With r2SCAN+rVV10, we obtain for zirconium trisulphide (Cmcm) an intralayer electron effective mass of 0.58 m_0, an electron DOS mass m_de of 1.1 m_0, a CB effective density of states at room temperature of 2.8e+19 cm⁻³, a gap to the next-higher conduction band of 0.40 eV, a hole effective mass m_h* of 2.0 m_0 and a hole effective mass parallel to the layers of 1.4 m_0. In the lab, ZrS3 (P21/m) shows a hole mass of 0.87 m_e (along b, nano-ARPES). Calculations on amorphous Ti79Al21 oxide with r2SCAN+rVV10 (remark: a learned potential made the glass) yield an isochoric specific heat capacity from harmonic phonons at 100 K of 0.235 J g⁻¹ K⁻¹, an isochoric specific heat capacity from harmonic phonons at 150 K of 0.392 J g⁻¹ K⁻¹, an isochoric specific heat capacity from harmonic phonons at 200 K of 0.520 J g⁻¹ K⁻¹, an isochoric specific heat capacity from harmonic phonons at 250 K of 0.619 J g⁻¹ K⁻¹, an isochoric specific heat capacity from harmonic phonons at room temperature of 0.694 J g⁻¹ K⁻¹ and an isochoric specific heat capacity from harmonic phonons at 400 K of 0.792 J g⁻¹ K⁻¹. With r2SCAN, we obtain for Ta3NbCo2 (Fmm2) (remark: metallic, and in good metals electrons carry most of the heat) a ratio of bulk to shear moduli (K/G) of 2.95, a longitudinal wave velocity of 4.95 km s⁻¹, a transverse sound velocity of 2.39 km s⁻¹, a Debye sound velocity v_D of 2.69 km s⁻¹, a Debye temperature of 323 K and a lower limit of lattice thermal conductivity of 0.88 W/mK. Calculations on Zr3MoRh2 (P-3m1) with r2SCAN yield an unscreened Drude ħω_p of 3.59 eV, a lowest principal unscreened plasma frequency of 3.27 eV, a lowest volume plasmon energy E_p of 12.05 eV, a quasi-static Q_LSPR (−ε_1/ε_2) at 633 nm of 0.09, a fraction of incident sunlight absorbed by an opaque specimen of 39 % and a daylight transmittance of a 10 nm film of 20 %. With HSE06+D3(BJ), we obtain for TaSn3S6Se2 (Pm) an electronic density of states near the Fermi level (within about 0.4 eV) of 0.124 states/eV per atom. With RPA+ on r2SCAN's orbitals, we obtain for N migration by the interstitial mechanism in GeO2 (α-quartz, charge +3) (remark: this method missed its lab check) a diffusion barrier along [0 0 1] of 1.27 eV. Calculations on La2RhZn16 (R3m) with anisotropic Eliashberg theory in r2SCAN yield an anisotropic Migdal–Eliashberg critical temperature T_c (r²SCAN, SOC-corrected where applicable) of 1.2 K. With r2SCAN, we obtain for Y2MgRh5Si2 (P4/mbm) a hyperbolic bandwidth of 0.00 eV and an avg. Im ε_inter for λ from 800 to 2500 nm of 36. With r2SCAN, we obtain for Ti4GeSb2 (I4/mcm) a C11 of 173 GPa, a C12 of 46.3 GPa, a C13 of 45.3 GPa, a C33 of 195 GPa, a C44 of 51.2 GPa and a C66 of 47.3 GPa. With r2SCAN and r2SCAN+rVV10, we obtain for magnesium gallium selenide (R-3m) a high-frequency dielectric constant ε_∞ of 6.31, an ionic dielectric constant of 3.26, a refractive index of 2.51, a birefringence Δn of 0.080, a reflectance R (hν < E_g) of 0.185 and a clamped-ion polarisability of 25.6 Å³ per formula unit. In experiments on MgGa2Se4 (I-4), the size of the birefringence is 0.048 (at 546 nm, polarizing microscope with Berek compensator). With r2SCAN with HSE06 band edges, we obtain for a vacant K site (Va_K) in K2Zn(H2P2O7)2·2H2O (P-1) (remark: further charges may be stable) an emission linewidth at room temperature for electron capture by the 0 charge state of 1.03 eV. Calculations on La6RhIn3 (Pnnm) with r2SCAN yield a minimum La–Rh interatomic distance of 2.72 Å and a minimum La–In interatomic distance of 3.12 Å. Calculations on BaHfWO6 (P-1) with r2SCAN yield a heat of formation of -3.12 eV per atom. Calculations on (PCl4)(ICl2) (P-42_1m) with r2SCAN+rVV10 yield a per-atom electron population of the occupied P(3p) states of 1.6, a band center ε_3p − E_VBM of occupied P states of -7.41 eV, a per-atom electron population of the occupied I(5p) states of 4.8, a band center ε_5p − E_VBM of occupied I states of -1.18 eV, a per-atom electron population of the occupied Cl(3p) states of 5.2 and a band center ε_3p − E_VBM of occupied Cl states of -3.56 eV. With r2SCAN, we obtain for ZrNiGa (P-62m) a ħω_p of 2.86 eV, an rms electron group velocity at E_F of 4.15 ×10⁵ m/s, a ρ·λ of 25.2 ×10⁻¹⁶ Ω m², a lowest plasma frequency ω_p of 0.89 eV, a ħω_p (max) of 4.80 eV and a product of bulk resistivity and mean free path (ρ_0λ) along the optimal axis of 9.07 ×10⁻¹⁶ Ω m². Calculations on YCu2Zn2 (I4/mmm) with r2SCAN yield a per-atom electron population of the occupied Y(4d) states of 2.4, a centre of gravity of the occupied Y 4d states with respect to the Fermi energy of -2.24 eV, a per-atom electron population of the occupied Cu(3d) states of 9.8, a centre of gravity of the occupied Cu 3d states with respect to the Fermi energy of -3.30 eV, a per-atom electron population of the occupied Zn(3d) states of 10 and a centre of gravity of the occupied Zn 3d states with respect to the Fermi energy of -7.42 eV. Calculations on Fe2ICl6 (C2/c) with r2SCAN+U+rVV10 yield an electric field gradient asymmetry η at the iron nucleus of 1, an iodine electric field gradient (V_zz) of 117 ×10²¹ V/m², an electric field gradient asymmetry η at the iodine nucleus of 0.35, a size of the I NMR quadrupolar coupling C_Q of 1948 MHz and a highest ν_NQR(I) of 571 MHz. Calculations on 6H-CaAlSi (P6_3/mmc) with r2SCAN yield a heat of formation of -0.44 eV per atom. With r2SCAN+U, we obtain for CuCrO3 (P-1) a net magnetic moment μ of 0.20 μ_B/atom. Calculations on IrP3O9 (P-1) with r2SCAN shifted to the HSE06 gap yield a threshold energy for direct absorption of 1 per micrometer of 4.35 eV, a theoretical absorption threshold measured from the band-gap energy of 0.11 eV, a threshold energy for direct absorption of 10 per micrometer of 4.90 eV, a 589 nm absorption coefficient due to k-conserving transitions of 0.00 per μm and a limiting efficiency of a 0.5-micrometre-thick solar cell based on the direct absorption spectrum of 0.0 %. Calculations on F on Se's site in GaSe (C2/m) (site 4i at 0.34 0 0.94, in the growth that favours it most) with r2SCAN+rVV10 with HSE06 band edges (remark: further charges may be stable) yield a defect formation energy at mid-gap of 1.67 eV. With r2SCAN+U, we obtain for NaSr3FeO6 (R-3c) an electron mass m* in the basal (ab) plane of 5.8 m_0 and an electron effective mass along c of 5.4 m_0. Calculations on SrF3 (Cmcm) with r2SCAN yield a per-atom electron population of the occupied F(2p) states of 5.5 and a band center ε_2p − E_VBM of occupied F states of -1.21 eV. Calculations on a H-on-O substitution (H_O) in a-La40O60 with HSE06 (remark: this method missed its lab check; a learned potential made the glass) yield a 1σ site-to-site variation in the vertical trap level above E_V, charge state change 0 to +1 of 0.13 eV.